Q: What does r2SCAN give for Sc2PO (space group R-3m, rhombohedral)?
A: The energy above the convex hull is 210 meV atom⁻¹, the cohesive energy E_c is 5.84 eV/atom, the density of states at the Fermi level is 0.35 per eV per atom, the unenhanced Sommerfeld coefficient γ is 3.28 mJ/(mol K²) and the calculated density is 3.88 g cm⁻³.

Task: estimate the PET-MAD, harmonic, at constant volume, on a structure that the potential relaxed and DFT didn't result for Zn2O(CN2) (space group P-4m2, tetragonal).
Answer: lattice specific heat C_v at 298 K (harmonic phonons, ML potential) 106.2 J/(mol K)

Task: estimate the r2SCAN result for Li4OsH6 (space group R-3c, rhombohedral).
Answer: vib. entropy (50 K) 11 J/(mol K), vib. entropy (100 K) 35 J/(mol K), vib. entropy (200 K) 91 J/(mol K), vib. entropy (298 K) 142 J/(mol K), vib. entropy (600 K) 270 J/(mol K) and vib. entropy (1000 K) 386 J/(mol K)

Task: estimate the PBEsol+DMFT result for Ni3Mg (space group I4/mmm).
Answer: electronic specific heat coefficient C_el/T 29.380 mJ/(mol K²)

Task: estimate the r2SCAN result for CaCuSb (space group P-6m2, hexagonal).
Answer: energy above the convex hull 18 meV atom⁻¹, cohesive energy E_c 3.61 eV/atom, density of states at the Fermi level 0.15 per eV per atom, unenhanced Sommerfeld coefficient γ 1.05 mJ/(mol K²), calculated density 5.30 g cm⁻³ and DFT+SOC formation energy -0.772 eV/atom

Task: estimate the PET-MAD, harmonic, on a structure that the potential relaxed and DFT didn't result for K2BiPaO6 (space group Fm-3m, cubic).
Answer: upper edge divided by lower edge of the lowest-frequency gap in the phonon spectrum computed with a machine-learning force field (1 without a gap) 1.36, zero-point energy from a machine-learned potential 49.9 meV atom⁻¹, vibrational entropy at 298 K by a learned potential 257 J/(mol K) and octahedral tilt mode frequency (machine-learned potential, negative if imaginary) 38 cm⁻¹

Q: What does r2SCAN give for BaCu2O2 (space group I4_1/amd, tetragonal)?
A: The density at 300 K is 5.91 g cm⁻³, the bulk modulus K_0 in the static approximation is 73 GPa, the bulk modulus K at T = 0 K is 71 GPa, the bulk modulus K at T = 300 K is 70 GPa, the heat capacity at constant pressure (T = 300 K) is 108.0 J/(mol K) and the heat capacity per unit mass at 300 K is 0.365 J g⁻¹ K⁻¹.

Q: What does r2SCAN give for Y6CoS5 (space group C2/m, monoclinic)?
A: The energy above the convex hull is 0.0 meV atom⁻¹, the cohesive energy E_c is 5.60 eV/atom, the density of states at the Fermi level is 0.32 per eV per atom, the unenhanced Sommerfeld coefficient γ is 9.1 mJ/(mol K²) and the calculated density is 4.80 g cm⁻³.

Q: What does PBEsol+DMFT give for VSe2 (space group Pbca, orthorhombic)?
A: The electronic specific heat coefficient C_el/T is 24.528 mJ/(mol K²).

Task: estimate the r2SCAN+rVV10, harmonic result for SrPtIn (space group Pnma, orthorhombic).
Answer: highest phonon frequency from r2SCAN with van der Waals corrections 164 cm⁻¹, phonon entropy at 298 K from r²SCAN with van der Waals corrections 133.2 J/(mol K), frequency of the most unstable phonon mode in r2SCAN with van der Waals corrections (negative, or 0 if none is unstable) 0 cm⁻¹, one-dimensional root-mean-square displacement of platinum at 0 K from dispersion-corrected r2SCAN 0.03531 Å, ⟨F⟩_Pt (r²SCAN) 78 N/m and single-axis r.m.s. atomic displacement √⟨u²⟩ of Pt at T = 298 K (r2SCAN meta-GGA) 0.096 Å

Q: What does r2SCAN give for Fr2AlTe3O12 (space group R-3m, rhombohedral)?
A: The energy above the convex hull is 16 meV atom⁻¹, the density of states at the Fermi level is 0.30 per eV per atom, the unenhanced Sommerfeld coefficient γ is 13.0 mJ/(mol K²), the calculated density is 6.71 g cm⁻³ and the DFT+SOC formation energy is -1.492 eV/atom.

Q: What does r2SCAN+rVV10 give for Ba2LaIn2Sb4 (space group C2/m)?
A: The energy above the convex hull is 54 meV atom⁻¹, the cohesive energy E_c is 3.73 eV/atom, the density of states at the Fermi level is 0.38 per eV per atom, the unenhanced Sommerfeld coefficient γ is 8.01 mJ/(mol K²), the calculated density is 6.00 g cm⁻³ and the DFT+SOC formation energy is -0.942 eV/atom.

Q: What does r2SCAN give for BaMgIn (space group Imm2)?
A: The energy above the convex hull is 33 meV atom⁻¹, the cohesive energy E_c is 2.45 eV/atom, the density of states at the Fermi level is 0.54 per eV per atom, the unenhanced Sommerfeld coefficient γ is 3.81 mJ/(mol K²) and the calculated density is 4.52 g cm⁻³.

Task: estimate the r2SCAN result for hexagonal Ni3Sn.
Answer: energy above the convex hull 8 meV atom⁻¹, cohesive energy E_c 4.43 eV/atom, density of states at the Fermi level 0.51 per eV per atom, unenhanced Sommerfeld coefficient γ 4.80 mJ/(mol K²), calculated density 9.77 g cm⁻³ and DFT+SOC formation energy -0.126 eV/atom
Experiment gives Ni3Sn (P63/mmc) a Sommerfeld coefficient of 9 mJ/(mol K²) (from the heat capacity, on a polycrystal) and a formation enthalpy of -97.3 kJ/mol (298 K).

Task: estimate the PBEsol+DMFT result for Ru2Ir9Co (space group P4/mmm, tetragonal) (at p = 1.5 GPa).
Answer: electronic specific heat coefficient C_el/T 28.73 mJ/(mol K²)

Q: What does PBEsol+DMFT give for Hf3Zr3MnInBi (space group P-6, hexagonal) (periodic 1/1 multilayer)?
A: The electronic specific heat coefficient C_el/T is 23.598 mJ/(mol K²).

Q: What does PBEsol+DMFT give for VFeCoGa (space group F-43m, cubic) ((001) biaxial strain, ε = +1.6%)?
A: The electronic specific heat coefficient C_el/T is 25.524 mJ/(mol K²).

Task: estimate the r2SCAN result for BaAl2Si2 (space group Pnma, orthorhombic).
Answer: energy above the convex hull 0.0 meV atom⁻¹, cohesive energy E_c 4.08 eV/atom, density of states at the Fermi level 0.07 per eV per atom, unenhanced Sommerfeld coefficient γ 0.85 mJ/(mol K²) and calculated density 3.51 g cm⁻³

Q: What does r2SCAN+rVV10 give for amorphous Ge0.22Te0.78 (remark: a learned potential made the glass)?
A: The vibrational entropy at 300 K is 5.87 k_B per atom and the E_ZPE is 19.1 meV atom⁻¹.

Q: What does r2SCAN give for Na3Al(HPO4)(PO4)(OH) (space group C2/m, monoclinic)?
A: The vib. entropy (50 K) is 19 J/(mol K), the vib. entropy (100 K) is 66 J/(mol K), the vib. entropy (200 K) is 175 J/(mol K), the vib. entropy (298 K) is 269 J/(mol K), the vib. entropy (600 K) is 488 J/(mol K) and the vib. entropy (1000 K) is 678 J/(mol K).

Task: estimate the r2SCAN result for Pd3PtAg2 (space group P21/m).
Answer: energy above the convex hull 36 meV atom⁻¹, cohesive energy E_c 3.99 eV/atom, density of states at the Fermi level 0.93 per eV per atom, unenhanced Sommerfeld coefficient γ 13.14 mJ/(mol K²), calculated density 12.9 g cm⁻³ and DFT+SOC formation energy -0.031 eV/atom

Q: What does PBEsol give for Mg2AsN3 (space group Cmc2_1, orthorhombic)?
A: The relative permittivity ε_r (electronic contribution, averaged over directions) is 4.794, the average linear CTE at 300 K is 4.651 ×10⁻⁶ K⁻¹, the overall Grueneisen parameter (T = 300 K) is 0.785, the heat capacity at constant pressure (300 K) is 105.06 J/(mol K), the S_298.15 is 87.72 J/(mol K) and the long-wavelength refractive index n_∞ averaged over polarisation directions is 2.189.

Task: estimate the r2SCAN+rVV10 result for Bi4Te3Se3 (space group R3m, rhombohedral).
Answer: heat capacity at constant volume (50 K) 144 J/(mol K), heat capacity at constant volume (100 K) 212 J/(mol K), heat capacity at constant volume (200 K) 239 J/(mol K), heat capacity at constant volume (298 K) 245 J/(mol K), heat capacity at constant volume (600 K) 248 J/(mol K) and heat capacity at constant volume (1000 K) 249 J/(mol K)

Task: estimate the PBEsol+DMFT result for YNiCu (space group Pmma, orthorhombic) ((100) biaxial strain, ε = -1%).
Answer: electronic specific heat coefficient C_el/T 6.450 mJ/(mol K²)

Q: What does PBEsol give for Ba2AuSb (space group Fm-3m, cubic)?
A: The lowest optical-branch frequency at the BZ center (negative for an imaginary mode) is 39.12 cm⁻¹, the average linear CTE at 300 K is 18.94 ×10⁻⁶ K⁻¹, the overall Grueneisen parameter (T = 300 K) is 1.702, the heat capacity at constant pressure (300 K) is 101.60 J/(mol K) and the S_298.15 is 223.00 J/(mol K).

Task: estimate the r2SCAN+rVV10 result for amorphous Sb52Sn12Te36 (remark: a learned potential made the glass).
Answer: vibrational entropy at 300 K 6.04 k_B per atom and E_ZPE 16.8 meV atom⁻¹

Q: What does r2SCAN+rVV10, harmonic, at constant volume give for InSbTe3 (space group R3m, rhombohedral)?
A: The harmonic phonon specific heat C_ph at 298 K using the r2SCAN functional is 122.5 J/(mol K).

Q: What does PBEsol+DMFT give for W2MoCr (space group Fm-3m, cubic) (remark: doubtful: the k-mesh, or the interpolation on it, may be too coarse)?
A: The electronic specific heat coefficient C_el/T is 7.992 mJ/(mol K²).

Task: estimate the r2SCAN+rVV10 result for Tl2Sn3Te4 (space group C2/m, monoclinic).
Answer: energy above the convex hull 42 meV atom⁻¹, cohesive energy E_c 3.05 eV/atom, density of states at the Fermi level 0.018 per eV per atom, unenhanced Sommerfeld coefficient γ 0.36 mJ/(mol K²), calculated density 6.88 g cm⁻³ and DFT+SOC formation energy -0.234 eV/atom

Task: estimate the r2SCAN result for Hf4BiAsP2 (space group P-6m2, hexagonal).
Answer: energy above the convex hull 6 meV atom⁻¹, cohesive energy E_c 5.80 eV/atom, density of states at the Fermi level 0.21 per eV per atom, unenhanced Sommerfeld coefficient γ 3.92 mJ/(mol K²), calculated density 11.03 g cm⁻³ and DFT+SOC formation energy -1.123 eV/atom

Task: estimate the r2SCAN result for Ti2TaZnC (space group P4/mmm).
Answer: energy above the convex hull 122 meV atom⁻¹, cohesive energy E_c 5.71 eV/atom, density of states at the Fermi level 0.67 per eV per atom, unenhanced Sommerfeld coefficient γ 7.90 mJ/(mol K²), calculated density 8.07 g cm⁻³ and DFT+SOC formation energy -0.426 eV/atom

Q: What does r2SCAN give for Sr3Co4Ge4 (space group I-43m, cubic)?
A: The energy above the convex hull is 84 meV atom⁻¹, the cohesive energy E_c is 3.96 eV/atom, the density of states at the Fermi level is 0.27 per eV per atom, the unenhanced Sommerfeld coefficient γ is 7.0 mJ/(mol K²) and the calculated density is 6.22 g cm⁻³.